Computed values

| Compound | Symmetry | Case | measured | Method | Remark | Result |
|---|---|---|---|---|---|---|
| V2Sc2O7 | C2/m | - | - | DFT-HSE06 | - | largest atomic spin magnetic moment 0.872 Bohr magnetons |
| CrAgP2S6 | P2/c | - | - | DFT-r2SCAN | not the ground state | largest atomic spin magnetic moment 2.888 Bohr magnetons |
| Ca3MnN3 | Cmcm | - | - | DFT-HSE06 | not the ground state | largest atomic spin magnetic moment 1.966 Bohr magnetons |
| ZrMnF6 | R-3 | - | - | DFT (LDA) | - | largest atomic spin magnetic moment 4.464 Bohr magnetons |
| InCu2U2 | P4/mbm | - | - | DFT-PBEsol | not the ground state; doubtful: differences from other cells or methods may come from unequal k-meshes, smearings or other settings | largest atomic spin magnetic moment 2.117 Bohr magnetons |
| TiNiO3 | R32 | - | TiNiO3 (R-3): ordered moment = 2.25 μB (powder, for Ni, neutron diffraction) | DFT-HSE06 | not the ground state | largest atomic spin magnetic moment 1.701 Bohr magnetons |
| FeB | Pnma | moments aligned ↑↑↓↓ | FeB (Pnma): ordered moment = 1.1 μB (for Fe, 4 K, magnetisation) | PBEsol+SOC | - | largest atomic spin magnetic moment 1.010 Bohr magnetons; maximum absolute m_orb over all atomic sites 0.042 Bohr magnetons; energy relative to the FM-initialized state 98.49 meV per Fe atom |
| PdF2-type CoF2 | - | moments aligned ↑↑↓↓ | CoF2 (rutile, P42/mnm): ordered moment = 2.57 μB (powder, for Co, neutron diffraction) | r2SCAN-L | - | largest atomic spin magnetic moment 2.668 Bohr magnetons |
| Rh2Y5O12 | C2/m | under 16 GPa pressure | - | DFT-HSE06 | - | largest atomic spin magnetic moment 0.809 Bohr magnetons |
| VMg2I6 | P-31m | - | - | DSH | - | largest atomic spin magnetic moment 2.725 Bohr magnetons |
| KScMnCl6 | P312 | - | - | DFT-HSE06 | - | largest atomic spin magnetic moment 4.627 Bohr magnetons |
| V3PO7 | R3m | collinear up-up-down state | - | PBE0 | - | largest atomic spin magnetic moment 1.849 Bohr magnetons; relative energy (FM start = 0) 10.50 meV per V atom |